Simulation summary

Calculations on Mg<sub>4</sub>Ag<sub>5</sub> intermetallic (#193) with r²SCAN yield a Fermi-level DOS projected onto Ag 4d orbitals (per eV per Ag atom) of 0.024.
Calculations on cadmium iron chloride (CdFeCl<sub>4</sub>) (#82) with r2SCAN+U+rVV10 yield a VB1–VB2 splitting in the spin channel of the VBM of 0.94 eV.
Calculations on CaBi<sub>2</sub>B<sub>4</sub>O<sub>10</sub> (#2) with r²SCAN yield a calcium electric field gradient (V<sub>zz</sub>) of -2.35 ×10²¹ V/m², a η<sub>Q</sub>(Ca) of 0.50, a magnitude of the Ca quadrupole coupling constant of 2.32 MHz and a highest NQR transition frequency for Ca of 0.484 MHz.
With GGA-PBEsol, we obtain for ilmenite-type zinc metasilicate (#148) a hole eff. mass (directional harmonic avg.) of 2.213 m_0.
With DFT-LDA, we obtain for Y3CuPbS7 (P63) a calculated direct gap E<sub>g</sub>,dir of 0.666 eV.
Calculations on 121Sb Mössbauer spectroscopy of lanthanum nickel tin antimonide (La<sub>2</sub>Ni<sub>4</sub>SnSb<sub>3</sub>) (#115) with r²SCAN yield a mean isomer shift δ with respect to InSb of 1.83 mm/s.
In the lab, unstrained TaNO (P21/c) shows a band gap of 2.4 eV (powder, diffuse reflectance). Calculations on baddeleyite-type TaNO (ε<sub>biax</sub> = +2% in the (001) plane, all other strains zero) with GGA-PBEsol yield a calculated band-gap energy of 1.9 eV.
With r²SCAN, we obtain for LaIn(AsO<sub>4</sub>)<sub>2</sub> (#82) a La RMS displacement per axis at 0 K of 0.032 Å, an In RMS displacement per axis at 0 K of 0.038 Å, an As RMS displacement per axis at 0 K of 0.035 Å and an O RMS displacement per axis at 0 K of 0.058 Å.
Calculations on Zn<sub>5</sub>Ga<sub>8</sub>Al intermetallic (#82) with r²SCAN yield a Fermi-level DOS projected onto Zn 3d orbitals (per eV per Zn atom) of 0.009, a Fermi-level DOS projected onto Ga 4s orbitals (per eV per Ga atom) of 0.10, a Fermi-level DOS projected onto Ga 4p orbitals (per eV per Ga atom) of 0.25 and a Fermi-level DOS projected onto Al 3p orbitals (per eV per Al atom) of 0.23.
With r²SCAN, we obtain for ScHfFeRh intermetallic (#99) a DOS at E<sub>F</sub> of 0.28 per eV per atom.
With r2SCAN with HSE06 band edges, we obtain for the P vacancy in MgCdSi<sub>2</sub>P<sub>4</sub> (#82) (at the allowed chemical potentials that minimize its formation energy) a midgap formation energy of 2.60 eV.
With r2SCAN+U, we obtain for LiMnVO4 (Cmcm) a Li RMS displacement per axis at 298 K of 0.128 Å, a Mn RMS displacement per axis at 298 K of 0.082 Å, a V RMS displacement per axis at 298 K of 0.070 Å and an O RMS displacement per axis at 298 K of 0.091 Å.
With r²SCAN, we obtain for GdPtSn intermetallic (#189) an average Bader charge of Gd of 1.61 e, an average Bader charge of Pt of -1.67 e and an average Bader charge of Sn of 0.06 e.
Calculations on La<sub>2</sub>Pd<sub>3</sub>Sn<sub>2</sub> intermetallic (#12) with r²SCAN yield a spectral width of the hyperbolic regime of 0.00 eV and an avg. Im ε<sub>inter</sub> for λ from 800 to 2500 nm of 32.
Calculations on interstitial I in thorium nitride iodide (ThNI) (#129) with r2SCAN+rVV10 with HSE06 band edges yield a number of unpaired electrons (q = +1) of 0.00, a number of unpaired electrons (q = 0) of 1 and a number of unpaired electrons (q = -1) of 0.00.
With r²SCAN, we obtain for EuPd2P2 (I4/mmm) a reflectance dip wavelength of 700 nm and a reflectivity at the dip wavelength of 42 %.
With r2SCAN+rVV10, we obtain for C12H12Fe2O8S2 (P-1) an average Bader charge of Fe of 0.79 e, an average Bader charge of H of 0.05 e, an average Bader charge of C of 0.65 e, an average Bader charge of O of -1.18 e and an average Bader charge of S of -0.28 e.
Calculations on YScInN3 (P3m1) with r²SCAN yield a lowest ω<sub>opt</sub>(Γ) (< 0 if imaginary) of 106.8 cm⁻¹, a mean phonon thermal conductivity κ<sub>ph</sub> at a temperature of 300 K of 10.03 W/m-K, a κ<sub>ph</sub>(300 K) perpendicular to the c axis of 11.01 W/m-K, a κ<sub>L</sub>,c(300 K) of 8.091 W/m-K and a directionally averaged lattice thermal conductivity at 300 K without isotope scattering of 10.04 W/m-K.
With r2SCAN+U+rVV10, we obtain for LiMnH<sub>4</sub>P<sub>4</sub>O<sub>14</sub> (#2) a T<sub>ord</sub> (mean field) of 6.7 K, a paramagnetic Curie–Weiss temperature of -6.5 K, a magnon bandwidth W of 0.87 meV, a maximum magnon propagation speed of 0.69 km s⁻¹ and a spin-wave velocity along the slowest direction of 0.01 km s⁻¹.
Calculations on apatite-type Ba<sub>5</sub>Mn<sub>3</sub>O<sub>12</sub>Cl with HSE yield a calculated band-gap energy of 3.6 eV.
Calculations on bismuth indium sulfide (BiInS<sub>3</sub>) (#62) with r2SCAN+rVV10 yield a VB1–VB2 splitting of 0.00 eV.
With r2SCAN+rVV10, we obtain for Rb<sub>2</sub>PtBrCl<sub>3</sub> (#38) a bulk modulus of 15 GPa.
With r²SCAN, we obtain for Ir3PdSi4 (Pm) an elastic constant C<sub>11</sub> of 444 GPa, an elastic constant C<sub>12</sub> of 126 GPa, an elastic constant C<sub>13</sub> of 126 GPa, an elastic constant C<sub>22</sub> of 262 GPa, an elastic constant C<sub>23</sub> of 177 GPa and an elastic constant C<sub>33</sub> of 365 GPa.
Calculations on niobium aluminum carbide (Nb<sub>3</sub>AlC<sub>2</sub>) (#194) with r2SCAN with the coupling to phonons yield a r2SCAN Sommerfeld coefficient of 5.11 mJ/(mol K²).